First-principles data

Calculations on rock-salt scandium monosulphide with PBE yield a computed band gap of 0.00 eV. As measured, ScS (Fm-3m) has a band gap of 0 eV (a metal, no gap). Calculations on RbS$_{2}$Y (R-3m) with WC yield a computed band gap of 2.12 eV. In experiments on RbS2Y (R-3m), the band gap is 4.04 eV (doped, band edge in photoluminescence excitation). Calculations on AlPO$_{4}$ (aluminium orthophosphate) (C2/m) (spin polarisation off) with r2SCAN yield a ρ$_{calc}$ of 1.42 g/cc and a cohesion energy of 5.89 eV per atom. Measurements on AlPO4 (trigonal, P3121) find a density of 2.56 g/cm³ (single crystal, 298 K). Calculations on Mg-adjacent fourfold vacancy in the Y$_{2}$O$_{3}$ lattice at a Δμ(O) of −4.5 eV with VASP (PBEsol, Makov-Payne) (remark: Fermi level 2 eV below the conduction edge) yield a formation energy of 1.91 eV. Calculations on Ni5In2Si6O20 (P-1) with r²SCAN+U yield a formation energy per atom of -2.33 eV per atom. With WC, we obtain for a sheet of PbCl$_{2}$ (plumbous chloride) a wavenumber of the lowest-lying optical phonon at the Brillouin zone centre (negative if imaginary) of 87.71 cm-1. Calculations on Li2ZnGeS4 (Pmn21) with r²SCAN with independent particles and HSE06's gap, at long wavelengths yield an independent-particle birefringence Δn in the long-wavelength limit of 0.026 and a static refractive index in the independent-particle approximation of 2.16. With r2SCAN, we obtain for GeHf$_{2}$O$_{6}$ (C222) a computed band gap of 4.86 eV. With r²SCAN+rVV10, we obtain for glaserite-type K$_{1.5}$Na$_{0.5}$SeO$_{4}$ a ρ$_{calc}$ of 3.29 g/cc, an energy relative to competing phases of -8 meV per atom and a cohesion energy of 3.88 eV per atom. With r²SCAN+rVV10, we obtain for F$_{4}$FeLi (I4$_{1}$md) a maximum magnetic moment on an individual atom of 3.95 μB, a volume magnetization μ$_{0M}$ of 0.00 T and an energy change from FM to the most stable non-FM ordering of -67 meV per magnetic atom. With PBE, we obtain for fluorite-type Ga$_{2}$Pt (shear strain of +3.38% between the [110] and [001] directions) a wavenumber of the lowest-lying optical phonon at the Brillouin zone centre (negative if imaginary) of 151.9 cm-1. Calculations on N$_{4}$TaTiZr$_{2}$ (P4/mmm) with PET-OMat-S (machine-learned potential) yield a wavenumber of the lowest-lying optical phonon at the Brillouin zone centre (negative if imaginary) of 88.95 cm-1. With HSE06, we obtain for Ba$_{2}$MoO$_{6}$Ta (P4/mmm) a net magnetization of 0.00 μB per atom. Calculations on GaBP2 (P-4m2) with MS2 yield a computed minimum direct band gap of 0.746 eV. With r²SCAN+rVV10, we obtain for cubic perovskite caesium copper trichloride a ρ$_{calc}$ of 4.30 g/cc, a cohesion energy of 3.21 eV per atom and a DOS(E$_{F}$) of 0.317 per eV per atom. Calculations on B$_{2}$BeO$_{4}$ (P-42m) with r2SCAN yield a formation energy per atom of -2.55 eV per atom. With PBEsol, we obtain for T2-MgAl2C2 (P-3m1) (at 4 GPa) a wavenumber of the lowest-lying optical phonon at the Brillouin zone centre (negative if imaginary) of 238.9 cm-1, an average κ$_{L}$ at 300 K of 21.17 W m-1 K-1, an in-plane (⊥ c) lattice thermal conductivity at 300 K of 23.14 W m-1 K-1, a κ$_{ph}$ ∥ c at 300 K of 17.23 W m-1 K-1 and an isotropic average of the lattice thermal conductivity tensor at 300 K in the absence of isotopic disorder of 21.84 W m-1 K-1. Calculations on ordered Ga$_{0.5}$Al$_{0.5}$P (P3m1) with PBE yield a volume of 20.9 Å³ per atom. With r²SCAN+rVV10, we obtain for Cl$_{2}$F$_{2}$Ti (C2/m) a formation energy per atom of -2.79 eV per atom. Calculations on C$_{3}$Si$_{2}$Ta (P3m1) with PBEsol yield a wavenumber of the lowest-lying optical phonon at the Brillouin zone centre (negative if imaginary) of 83.66 cm-1. Calculations on Th$_{2}$Y (I4/mmm) with r2SCAN yield a ρ$_{calc}$ of 9.39 g/cc, an energy relative to competing phases of 53 meV per atom, a cohesion energy of 5.28 eV per atom and a DOS(E$_{F}$) of 1.13 per eV per atom. With r²SCAN, of the electrons alone, at long wavelengths, we obtain for As$_{4}$Ba$_{3}$Pb$_{6}$S$_{15}$ (R3m) a linear birefringence of 0.027 and an index of refraction (n) of 2.762. Calculations on Cu$_{2}$Ge$_{2}$Sc (I4/mmm) with r2SCAN yield a formation energy per atom of -0.41 eV per atom. With PBEsol, we obtain for alpha-beryllium monoxide a length of lattice vector a of 2.695 angstrom, a c lattice constant of 4.376 angstrom, a ρ$_{calc}$ of 3.018 g/cc, an average nearest-neighbour interatomic distance of 1.645 angstrom, a minimum distance from Be to its nearest neighbors of 1.645 angstrom and a maximum distance from Be to its first-shell neighbors of 1.653 angstrom. When it is measured, a = 2.69, c = 4.34 Å (bromellite, wurtzite type) and the density is 3.02 g/cm³ (bromellite).